First-principles data

ScAuAl [P-62m, #189] was studied in DFT-r2SCAN, where its calculated band gap in the presence of spin-orbit coupling equals 0.00 eV.

Within r2SCAN+rVV10 shifted to the HSE06 gap, ScSb3S6 [P21/m] is found to have a long-wavelength index of refraction of 3.15, an electronic part of the relative permittivity (εel) of 9.89, a real part of the complex refractive index at 589 nm of 3.66, a long-wavelength Δn of 0.237, a birefringence (λ = 589 nm) of 0.335 and a direct absorption edge (α = 1 μm⁻¹) of 1.89 eV.

A Mg-on-Ga antisite defect in MgGa2SiN4 [I-42m, #121] was studied in r2SCAN with HSE06 band edges (remark: further charges may be stable), where its no. of unpaired e⁻ (charge 0) equals 1 and its no. of unpaired e⁻ (charge -1) equals 0.00.

SrSn3Te4 [P4/mmm, #123] was studied in r2SCAN+rVV10, where its B0 equals 41 GPa.

Te2Br2Cl2 [P1] was studied in r2SCAN+rVV10, where its formation energy equals -0.47 eV atom⁻¹.

YMgPt2Al2 [P-3m1, #164] was studied in DFT-r2SCAN, where its formation energy equals -1.05 eV atom⁻¹.

Within r2SCAN+rVV10 shifted to the HSE06 gap, SrHI [P4/nmm] is found to have a direct absorption edge (α = 1 μm⁻¹) of 4.90 eV, a calculated blueshift of the absorption onset from the bandgap of 0.81 eV, a direct absorption edge (α = 10 μm⁻¹) of 5.02 eV, a linear absorption coefficient (direct transitions, 589 nm) of 0.00 per μm and an ideal solar conversion efficiency of a 0.5 micron thick PV cell without phonon-assisted absorption of 0.0 %.

Within DFT-HSE06, lorenzenite (Na2Ti2Si2O9) is found to have a calculated direct gap Eg^dir of 5.16 eV and a calculated band gap in the presence of spin-orbit coupling of 5.09 eV.

the Sc6Zr2O(0 0 1) surface [C2/m, #12] (top layer a half layer of O, then 2 Sc) was studied in DFT-r2SCAN, where its surface energy equals 1.20 J/m2.

rhombohedral boron carbide [R-3m, #166] was studied in DFT-r2SCAN, where its hole Fröhlich mass equals 0.99 m_e and its me* (Fröhlich model) equals 1.1 m_e.

Zn2In2S5 [P6_3mc, #186] was studied in r2SCAN+rVV10, where its density equals 4.41 g/cm^3, its E_hull (compound itself excluded from the hull) equals 85 meV atom⁻¹ and its E_coh equals 3.45 eV atom⁻¹.

Within DFT-r2SCAN, a dilute N dopant on an O site in GdFeO3-type SRO is found to have a solution energy referenced to the solute chemical potential at saturation of 0.67 eV and a volume change of 0.1 Å³ per solute atom.

Within DFT-r2SCAN, MoFeRuZn [F-43m] is found to have an ε′(633 nm) of 7.8 and an imaginary part of the dielectric function at 633 nm of 29.

Within DFT-r2SCAN, BaMnAm2S5 [I4/mcm, #140] is found to have a calculated Eg of 0.00 eV.

Within DFT-r2SCAN, Cu2HgGeTeS3 [Cm, #8] (300 K) is found to have a lattice contribution to the thermal conductivity of 1.2 W m-1 K-1, a lattice thermal conductivity κl in the absence of isotopic disorder of 1.2 W m-1 K-1, a lattice thermal conductivity at a grain size of 100 nm of 0.83 W m-1 K-1, a lattice thermal diffusivity αL of 0.69 mm²/s, an isochoric heat capacity Cv of 1.76 MJ/(m³ K) and a heat-capacity-weighted mean anharmonic linewidth relative to frequency (%) of 4.2.

Within HISS, Fe substituting for Ga in GaS [R-3m] (1 in 14) (remark: doubtful) is found to have a calculated largest energy gap near the Fermi level of 1.173 eV. In the lab, GaS (3-layer polytype, R-3m) shows a band gap of 2.55 eV (film, room-temperature photoluminescence).